With r2SCAN+rVV10, we obtain for rhodium(V) fluoride in C2/c, No. 15 a net spin moment of 0.00 μB/atom. With Boltzmann equation in r2SCAN+rVV10, we obtain for CuPS in Pnma, No. 62 (remark: without scattering by electrons) a direction-averaged lattice thermal conductivity κL at room temperature from dispersion-corrected r2SCAN of 11.07 W/(m·K). With r2SCAN+U, we obtain for Ag2FeF6 in C2/m a theoretical energy gap Eg in the insulating spin channel of 2.82 eV. With r2SCAN0, we obtain for C15 CaAl2 in Fd-3m, No. 227 an elastic stiffness constant C33 of 127 GPa, an elastic stiffness constant C44 of 41.1 GPa and an elastic stiffness constant C66 of 41.1 GPa. Calculations on Y4AuZn in P4/mmm, No. 123 with OFR2 yield an electronic DOS in a window of about ±0.2 eV centered on the Fermi energy of 1.442 states/eV per atom. Calculations on antimony(III) oxide fluoride in Pna21, No. 33 with r2SCAN+D3(BJ) (remark: doubtful: two programs disagree under rVV10) yield a cell parameter a of 5.804 Å. With r2SCAN+rVV10, we obtain for monoclinic gallium sesquiselenide an average volume per atom of 24.6 Å^3/atom. Experiment gives it a volume of 24.56 Å³/atom (diffraction). Calculations on Li3Ni2OsO6 in C2/m, No. 12 with r2SCAN+U yield a C11 of 264 GPa, a C12 of 96.4 GPa, a C13 of 57.1 GPa, a C22 of 267 GPa, a C23 of 56.2 GPa and a C33 of 192 GPa. Calculations on ordered Ga0.8Al0.2P0.8Sb0.2 in Imm2, No. 44 (-1% biaxial strain parallel to (001)) with GGA-PBEsol yield a theoretical minimum vertical band gap of 0.637 eV. With GGA-PBEsol, we obtain for ordered Sn0.5Ge0.5Pb2 in P-3m1, No. 164 a ΔHf of 0.26 eV atom⁻¹. Calculations on holes in AgGaOS in P21/c, No. 14 with r2SCAN + SOC (remark: The undoped crystal's own electrons and holes change the coefficient by 10 μV/K or more up to 10¹⁸ per cm³ at 900 K, and the second set's often at heavier doping and lower temperature too. Those values hang on the gap, and on giving electrons and holes the same relaxation time. r2SCAN usually makes a gap too narrow. HSE06 gives these bands a gap of 1.91 eV) yield a Seebeck coefficient at 900 K and a carrier concentration of 1e+18 cm⁻³ of 764 uV/K, a Seebeck coefficient at 900 K and a carrier concentration of 1e+19 cm⁻³ of 612 uV/K, a Seebeck coefficient at 900 K and a carrier concentration of 1e+20 cm⁻³ of 414 uV/K and a Seebeck coefficient at 900 K and a carrier concentration of 1e+21 cm⁻³ of 215 uV/K. Calculations on Ba2PN3 in Cmce, No. 64 with r2SCAN shifted to the HSE06 gap yield a na(589 nm) of 2.35, a refractive index along the b axis at 589 nm of 2.40 and a RI at 589 nm (along c) of 2.44. With r²SCAN, we obtain for CuCo4GaS8 in F-43m, No. 216 a maximum phonon frequency of 420 cm⁻¹, an average phonon frequency of 276 cm⁻¹, a Debye temperature from the mean phonon frequency of 529 K, a width of the largest phonon bandgap of 16 cm⁻¹, an E_ZPE of 51.2 meV/atom and a specific heat at constant volume at 298 K of 0.477 J g⁻¹ K⁻¹. Calculations on tantalum dioxide fluoride in Imma, No. 74 with r²SCAN yield an electron effective mass of 0.66 mₑ. Calculations on HfIr3Ga2 in P4/mmm, No. 123 with r²SCAN yield an average interband ε₂ between 800 and 2500 nm of 12. With GGA-PBEsol, we obtain for Fe5Ir4 in I4/mmm, No. 139 ([110]–[001] shear strain: +1.2%) (remark: not the ground state) an electronic DOS in a window of about ±0.2 eV centered on the Fermi energy of 1.345 states/eV per atom, a spin polarization near the Fermi level of 5.37 %, a maximum spin magnetic moment on a single atom of 1.956 μ_B, an elastic strain energy of 1.123 meV/atom and a shear stress of 2.441 GPa. Calculations on Zn2TaN3 in Cmc21, No. 36 with r²SCAN yield a κ_lat along the a axis at room temperature from the phonon Boltzmann equation in r2SCAN of 21.49 W/(m·K), a component of the lattice thermal conductivity tensor along b at room temperature (DFT-r2SCAN, BTE) of 22.03 W/(m·K), a c-axis κ_lat at room temperature from first-principles Boltzmann transport (r²SCAN) of 25.07 W/(m·K), a thermal-conductivity-weighted median phonon mean free path at room temperature from r2SCAN BTE calculations of 122.8 nm, an isotropic average of the lattice thermal conductivity tensor at room temperature without isotopic disorder (phonon Boltzmann equation, r2SCAN meta-GGA) of 23.90 W/(m·K) and a 4-phonon to total scattering rate ratio for heat-carrying modes (phonon BTE, r2SCAN, 300 K) of 6.9 %. Calculations on the (010) surface of HgZnSSe in Pm (14.1 Å film) with r²SCAN yield an E_vac − E_CBM of 4.49 eV. Calculations on Ba6Pd2O in P21/c, No. 14 with r²SCAN yield a mean Bader basin volume V_Bader of Ba of 38.0 Å^3, a mean Bader basin volume V_Bader of Pd of 46.3 Å^3 and a mean Bader basin volume V_Bader of O of 17.4 Å^3. Calculations on Pd2Te in I4/mmm, No. 139 with r²SCAN yield an average volume per atom of 17.9 Å^3/atom. Calculations on ordered BaPd2As1.5Sb0.5 in P-4m2, No. 115 with LDA (remark: doubtful: it includes the strain energy of another functional's geometry) yield a ΔHf of -0.78 eV atom⁻¹. Calculations on BaTh(PO4)2 in C2/c, No. 15 with r²SCAN yield a per-axis rms displacement of Ba atoms from equilibrium at 0 K of 0.043 Å, a per-axis rms displacement of Th atoms from equilibrium at 0 K of 0.030 Å, a per-axis rms displacement of P atoms from equilibrium at 0 K of 0.041 Å and a per-axis rms displacement of O atoms from equilibrium at 0 K of 0.060 Å. With r2SCAN+rVV10, we obtain for BaNbO3 (110) [Pm-3m] grown on CuInSe2 (110) [I-42d] (remark: this method failed a lab check: work of separation) a work of separation (WoS) of 1.14 J/m2. With HSE06 + SOC, we obtain for BaScSe2F in P4/mmm, No. 123 an intrinsic conductivity per unit relaxation time (σ/τ) at T = 900 K of 6.3e-05 ×10¹⁸ per Ω m s. Calculations on RhAu2In2Bi2 in C2/m, No. 12 with r²SCAN yield an incompressibility of 83 GPa. With r2SCAN+rVV10 shifted to the HSE06 gap, we obtain for HgCN2 in P21/c an E_onset (direct absorption, α = 1/μm) of 3.65 eV, a theoretical blueshift of the absorption onset from the bandgap of 0.43 eV, an E_onset (direct absorption, α = 10/μm) of 4.40 eV, a direct-transition absorption coefficient α(589 nm) of 0.00 per μm and an ideal solar cell efficiency η (thickness L = 0.5 μm, direct absorption) of 0.8 %. Calculations on Zr2Ge in I4/mcm, No. 140 with PET-OMat-S (machine-learned potential) yield a Hill-averaged shear modulus GH of 84.00 GPa, a polycrystalline Young's modulus (Hill) of 204.3 GPa, an elastic stiffness constant C11 of 212.9 GPa, an elastic stiffness constant C12 of 62.87 GPa, an elastic stiffness constant C13 of 71.99 GPa and an elastic stiffness constant C33 of 242.6 GPa. Calculations on Si4CF12 in I23, No. 197 with rev-vdW-DF2 yield a net spin moment of 0.00 μB/atom. With r2SCAN+rVV10, we obtain for chalcopyrite cadmium germanium diarsenide a specific heat capacity at room temperature of 0.282 J g⁻¹ K⁻¹. Calculations on K2TeBr4 in I4/mmm, No. 139 with r2SCAN+rVV10 yield an EFG Vzz (Br) of 30.7 ×10²¹ V/m², a bromine electric field gradient (EFG) asymmetry parameter of 0.25, a Br quadrupolar coupling magnitude of 229 MHz and a highest nuclear quadrupole resonance frequency of bromine of 116 MHz. Calculations on C20H22N2O in P1, No. 1 with r2SCAN+rVV10 yield a distance to the convex hull of 141 meV/atom, an E_coh of 4.94 eV atom⁻¹ and a density of 1.26 g cm⁻³. With HSE, we obtain for an As(Al) (q = 0) center in ordered In0.75Al0.25As in I-42m, No. 121 (40-atom host supercell, chemical potentials taken from the elemental phases) (remark: doubtful: it includes the strain energy of another functional's geometry) an E_form of 2.58 eV.